Simulation summary

[r²SCAN+U] CaFe3O5 (Cmcm), at 300 K: size of cubic forces relative to harmonic forces in per cent for classical thermal motion = 16, percentage contribution of four-phonon processes to the scattering of heat-carrying phonons = 9, Wigner coherence term as a percentage of total κ_L = 10
[r²SCAN + spin-orbit coupling] Mg3 Mo1 N4 (C2/m), electron transport: (PF/τ)_max (300 K) = 8.2 ×10¹⁰ W/(m K² s), (PF/τ)_max (600 K) = 21 ×10¹⁰ W/(m K² s), (PF/τ)_max (900 K) = 28 ×10¹⁰ W/(m K² s)
[r2SCAN] Rb2B10O14(OH)4·H2O (P-1): m_e* = 0.57 m₀
[r2SCAN] Ag1 Cd1 Cu1 Ge1 Se4 (I-4): average volume per atom = 24.7 A^3/atom
[HSE06] a-AlHfO (atomic ratio Al:Hf:O = 25:12.5:62.5), cobalt substitutional on hafnium (remark: this method missed its lab check; a learned potential made the glass): σ of the vertical level E − E_V over sites, q = 0 → -1 = 0.28 eV, σ of the vertical level E − E_V over sites, q = -1 → -2 = 0.32 eV, σ of the vertical level E − E_V over sites, q = -2 → -1 = 0.19 eV, σ of the vertical level E − E_V over sites, q = -3 → -2 = 0.36 eV
[vdW-DF-cx] Ga4 Mn1 (Im-3m): local spin moment on Mn = 1.07 μB; vs observed: ordered moment 0.8 μB (cubic PtHg4 type, for Mn, 1.5 K, neutron powder diffraction)
[HSE06 + spin-orbit coupling] Co1 Ge1 S1 (P21/c): relaxation-time-normalized electrical conductivity of the undoped crystal at 300 K = 0.0025 ×10¹⁸ per Ω m s, relaxation-time-normalized electrical conductivity of the undoped crystal at 600 K = 0.33 ×10¹⁸ per Ω m s, relaxation-time-normalized electrical conductivity of the undoped crystal at 900 K = 2.1 ×10¹⁸ per Ω m s
[r2SCAN] Ga6 Pd1 Ru5 (Immm): real relative permittivity (n² − k²) at 633 nm = 4.9, ε″(633 nm) = 11
[r2SCAN] Ir2 Ti1 V5 (P-4m2): average Ti Bader charge = 1.21 e, average V Bader charge = 0.75 e, average Ir Bader charge = -2.48 e
[r²SCAN+rVV10] ThSe2 (Pnma): formation energy = -2.04 eV/atom
[r2SCAN] Al1 In1 Zr1 (I41/amd) (remark: metallic, and in good metals electrons carry most of the heat): B/G = 1.48, longitudinal wave speed c_L = 5.42 km s⁻¹, shear-wave speed c_s = 3.23 km s⁻¹, Debye-averaged speed of sound = 3.58 km s⁻¹, Debye temperature θ_D = 393 K, minimum lattice thermal conductivity = 0.90 W/(m K)
[r2SCAN] Al6 Ge1 W1 (Pm-3): orbital-resolved DOS at E_F for W 5d (eV⁻¹ per W atom) = 0.55, orbital-resolved DOS at E_F for Al 3p (eV⁻¹ per Al atom) = 0.17, orbital-resolved DOS at E_F for Ge 4s (eV⁻¹ per Ge atom) = 0.004, orbital-resolved DOS at E_F for Ge 4p (eV⁻¹ per Ge atom) = 0.58
[HSE06] Co1 K1 O9 P3 (P-6c2): calculated bandgap energy = 5.06 eV
[G0W0@r²SCAN] Ge3 Nb5 (I4/mcm): G0W0 quasiparticle lifetime of electrons 2 eV above the Fermi level = 7.5 fs, electron inelastic mean free path λ at 2 eV in the G0W0 approximation = 2.0 nm, electron inelastic mean free path λ at 5 eV in the G0W0 approximation = 0.5 nm, hot-hole lifetime at 2 eV (G0W0) = 6.4 fs, inelastic scattering length of holes at 2 eV in the G0W0 approximation = 1.02 nm
[r2SCAN] uranium(VI) oxide (UO3) (Pnma), (010)-oriented surface, another cut: surface energy = 0.93 J/m^2
[r²SCAN+rVV10] Hg5I2 (C2/m): hull distance = 17 meV per atom, energy of cohesion = 1.10 eV/atom, crystallographic density D_x = 9.55 g/cm^3, formation enthalpy with spin-orbit coupling = -0.126 eV/atom
[r²SCAN+rVV10] S4 Sn3 (Pm-3m): formation energy = -0.30 eV/atom
[r2SCAN] Ge1 Ni1 Ti1 (Pnma): principal component of the electric field gradient at the titanium site = -2.00 ×10²¹ V/m², asymmetry parameter η of the Ti EFG tensor = 0.12, Ti quadrupolar coupling magnitude = 11.9 MHz, highest nuclear quadrupole resonance frequency of titanium = 2.55 MHz, principal component of the electric field gradient at the nickel site = 1.57 ×10²¹ V/m², asymmetry parameter η of the Ni EFG tensor = 0.38
[PBEsol] C2 Cu1 Li1 (P4/mmm): min. optical phonon freq. at Γ (imag. as negative) = 166.9 cm^-1
[r²SCAN+rVV10] Ba1 Br8 Hg1 Sn2 (P-1): principal component of the electric field gradient at the barium site = 7.07 ×10²¹ V/m², asymmetry parameter η of the Ba EFG tensor = 0.58, Ba quadrupolar coupling magnitude = 40.4 MHz, highest nuclear quadrupole resonance frequency of barium = 21.3 MHz, principal component of the electric field gradient at the tin site = -6.91 ×10²¹ V/m², asymmetry parameter η of the Sn EFG tensor = 0.12
[r²SCAN+rVV10] ML ZrSe3/Ag(111) interface (remark: the sheet didn't stay whole): rigid work of separation = 1.20 J/m^2, sheet-to-surface distance = 2.61 Å, work function Φ of the contact = 4.50 eV, vacuum level change (sheet-covered minus bare surface) = 0.422 eV
[r2SCAN] Cu1 Nb1 Zn1 (P21/m): CIELAB lightness L* = 80, CIELAB a* = 1, colour coordinate b* = 2, chroma (C*_ab) = 2
[r2SCAN] C1 N3 S4 Sc8 (R-3m) (remark: metallic, and in good metals electrons carry most of the heat): B/G = 1.38, longitudinal wave speed c_L = 8.53 km s⁻¹, shear-wave speed c_s = 5.18 km s⁻¹, Debye-averaged speed of sound = 5.72 km s⁻¹, Debye temperature θ_D = 699 K, minimum lattice thermal conductivity = 1.8 W/(m K)
[r²SCAN+rVV10] Mn1 O1 Se1 (Pnma), at 600 K: size of cubic forces relative to harmonic forces in per cent for classical thermal motion = 25, percentage contribution of four-phonon processes to the scattering of heat-carrying phonons = 8, Wigner coherence term as a percentage of total κ_L = 1
[r2SCAN] Cu2 Rb1 Ta1 Te4 (Ama2): net magnetic moment μ = 0.00 Bohr magnetons per atom
[PBEsol] La6 O6 S2 Se1 (P-31m), on the lattice of Yb6O6SeS2: C33 = 341.9 GPa, C44 = 114.1 GPa, Poisson's ratio (Voigt–Reuss–Hill average) = 0.410, isotropic aggregate V_P = 6.649 km s⁻¹, S-wave velocity of the polycrystalline material = 2.591 km s⁻¹, elastic Debye temperature θ_D = 352.2 K
[r²SCAN+U] F12 Fr2 Li1 Mn3 (R-3): T_C = 22 K, molecular-field ordering temperature = 40 K, T_CW = 40 K, energy width of the spin-wave spectrum = 7.8 meV, spin wave stiffness parameter D_sw = 9.7 meV Å², exchange stiffness = 0.16 pJ/m
[r2SCAN] YRh2Sn (P4/mmm): ρλ figure of merit along the worst transport axis = 27.5 ×10⁻¹⁶ Ω m²
[r2SCAN] Zr2BiSb2 (P4/mbm): g(E_F) = 0.48 per eV per atom
[HSE06] In4BAs5 (I-4): m_e* = 0.05 m₀
[r²SCAN+rVV10] InTe2 (Pmma): calculated bandgap energy = 0.54 eV
[r2SCAN] arsenopyrite-type FeAsSe, at 600 K: median heat-carrier MFP = 31 nm, median group velocity v_g of the heat carriers = 3.3 km s⁻¹, thermal-conductivity-weighted median phonon lifetime = 9.1 ps